MACE-MPA-0 (machine-learned potential) predicts that NiRuSi4 (space group No. 123) (remark: doubtful: it relaxed to a cell whose proportions differ from the given one's by over 8%) has a min. optical phonon freq. at Γ (imag. as negative) of 93.08 cm⁻¹.

r²SCAN+rVV10 gives Cl2ILa2 (space group No. 12) a calculated minimum vertical gap between the valence and conduction bands of 0.45 eV.

r2SCAN gives Pd2Se6Te (space group No. 148) (wavelength: 633, thickness: 10) a plasma energy (minimum over polarisation directions) of 4.97 eV, a middle principal plasma frequency normalised by the highest of 1, a power reflection coefficient at 633 nm of 77 %, a localised surface plasmon Q factor (−ε1/ε2) for 633 nm light of 0.94, a L* of 90 and an a* of -2.

time-dependent LDA gives Os3Re4Zr2 (space group No. 71) a main peak position of the TDDFT energy-loss function of 26.3 eV.

PET-OMAD-S+D3(BJ) (machine-learned potential) predicts that an isolated sheet of sodium tetrachlorobismuthate (NaBiCl4) (space group No. 12) (2-layer slab) has a cleavage energy of 0.27 J/m².

EAM (force field) predicts that ruthenium metal (Ru) (at a pressure of 4.5 GPa) (remark: without LO-TO splitting) has a highest-frequency Γ mode without LO–TO splitting of 312 cm⁻¹.

PBEsol predicts that Heusler ScPd2Al (space group Fm-3m) has a K0 of 146 GPa.

r²SCAN+rVV10 gives O5SeTi (space group No. 19) a D_calc of 3.54 g/cm3, an energy relative to the most stable decomposition products of 33 meV per atom and a crystal binding energy relative to isolated atoms of 4.90 eV per atom.

PBEsol predicts that AgIrMoW (space group No. 25) has a DOS within ~0.2 eV of EF of 0.684 states/eV per atom, a ⟨vF⟩ of 3.922 10⁵ m/s, a polycrystalline shear modulus in the Voigt-Reuss-Hill approximation of 127.2 GPa, a Young's modulus E in the Hill approximation of 331.7 GPa, a free-carrier plasma energy averaged over all directions of 4.751 eV and a mean ρ0 × λ over crystal directions of 9.819 10⁻¹⁶ Ω m².

r2SCAN predicts that As2NiRb2 (space group No. 63) has a maximum on-site magnetic moment of 0.14 μB, a magnetisation μ0M of 0.04 T, a magnitude of the spin polarisation of the Fermi-level density of states of 56 % and an energy of the lowest non-ferromagnetic order relative to the ferromagnetic state of 12 meV per magnetic atom.

PET-MAD-S 1.6 (machine-learned potential) predicts that MgGeN2 (space group P3m1) (+1.6% biaxial strain in the (0001) plane) has a strain energy Es of 6.134 meV per atom and a mean in-plane stress (negative in compression) of 4.963 GPa.

PBEsol gives ordered TaW0.5Mo0.5P2 (space group No. 25) a DOS within ~0.2 eV of EF of 0.433 states/eV per atom.

PBEsol, Reuss's bound at 300 K predicts that HgPbTlY (space group No. 131) has a Reuss-averaged bulk modulus at 300 K (PBEsol) of 56.1 GPa.

r2SCAN gives Lu6Os7Ge5 (space group P-62m) a V/N of 17.6 Å³/atom.

HSE06 gives Pb(OH)2 (space group Pnnm) a calculated band gap of 3.24 eV.

PBEsol gives Al2Li3 (space group No. 166) an enthalpy of formation of -0.18 eV per atom.

GW (G0W0@PBEsol) predicts that half-Heusler GeHfPt (space group No. 216) has a calculated band gap of 1.46 eV.

r2SCAN gives O6ScSr3V (space group No. 15) a net spin moment of 0.18 Bohr magnetons per atom.

PBE+D3(BJ) gives an isolated sheet of β-indium monoselenide (number of layers: 1) a cleavage energy of 0.30 J/m².

r2SCAN predicts that Be2O4Ti (space group No. 18) has a D_calc of 3.52 g/cm3, an energy relative to the most stable decomposition products of 94 meV per atom and a crystal binding energy relative to isolated atoms of 6.41 eV per atom.

Tersoff (force field) predicts that ordered Si0.875Ge0.125 (space group No. 215) has an enthalpy of mixing ΔH_mix with respect to pure Fd-3m germanium and Fd-3m silicon of 3.062 meV per atom.

r2SCAN predicts that barium carbonate (BaCO3) (space group No. 160) has a highest Γ-point phonon frequency without LO–TO splitting of 1412 cm⁻¹, a wavenumber of the most intense Raman band in the 120–400 cm⁻¹ region of 199 cm⁻¹, a Raman scattering efficiency of the strongest peak in the 120–400 cm⁻¹ range of 81.3 10⁻⁹ per cm and steradian, a combined scattering efficiency of all Raman peaks from 120 to 400 cm⁻¹ (longitudinal optical phonons omitted) of 111.0 10⁻⁹ per cm and steradian and an area of the dominant Raman band in the 120–400 cm⁻¹ window normalised to the whole-spectrum area of 51 %. In experiments on BaCO3 (Pnma), the highest zone-centre phonon is 1520 cm⁻¹ (unpolarised Raman).

r2SCAN gives HfMnIr2 (space group Pmmm) a net spin moment of 0.00 Bohr magnetons per atom.

a hybrid's calculation of manganese's light (HSE06 ΔSCF on r²SCAN+U's structure, scaled to measurement) predicts that magnesium sulphide (MgS) (space group No. 194) has a Mn²⁺ emission energy of 1.81 eV.

r²SCAN+rVV10 predicts that ordered Rb0.5Na0.5BO2 (space group No. 11) has a net spin moment of 0.00 Bohr magnetons per atom.

r2SCAN predicts that ZrNbC2 (space group P4/mmm) (1 + 1 superlattice) has a V/N of 12.1 Å³/atom.

r2SCAN predicts that CdGeO3 (space group R-3c) has a D_calc of 7.52 g/cm3, an energy relative to the most stable decomposition products of 90 meV per atom and a crystal binding energy relative to isolated atoms of 4.25 eV per atom. Experimentally, CdGeO3 (diopside type, C2/c) has a density of 5.7 g/cm³ (direct density measurement).

r2SCAN predicts that molybdenum (Mo) (at a pressure of 10 GPa) has a V/N of 15.1 Å³/atom. As measured, Mo (Im-3m) at ambient pressure has a volume of 15.57 Å³/atom (diffraction).

PET-OMAD-S (machine-learned potential) predicts that rock-salt calcium sulphide has a polycrystalline shear modulus in the Voigt-Reuss-Hill approximation of 40.20 GPa, a Young's modulus E in the Hill approximation of 99.08 GPa, an elastic constant C11 of 134.8 GPa, an elastic constant C12 of 25.05 GPa, an elastic constant C44 of 32.58 GPa and a ν (Hill average) of 0.232.

PET-OMAD-S (machine-learned potential) predicts that B2GaP3 (space group No. 156) has a polycrystalline shear modulus in the Voigt-Reuss-Hill approximation of 62.47 GPa, a Young's modulus E in the Hill approximation of 160.3 GPa, an elastic constant C11 of 219.0 GPa, an elastic constant C12 of 61.71 GPa, an elastic constant C13 of 71.98 GPa and an elastic constant C33 of 264.4 GPa.

r2SCAN gives Li3Si (space group No. 194) a D_calc of 1.21 g/cm3, an energy relative to the most stable decomposition products of 124 meV per atom, a crystal binding energy relative to isolated atoms of 2.50 eV per atom and a total DOS at the Fermi energy of 0.50 per eV per atom.

PBEsol predicts that ILa2Ni2 (space group No. 194) has a net spin moment of 0.00 Bohr magnetons per atom.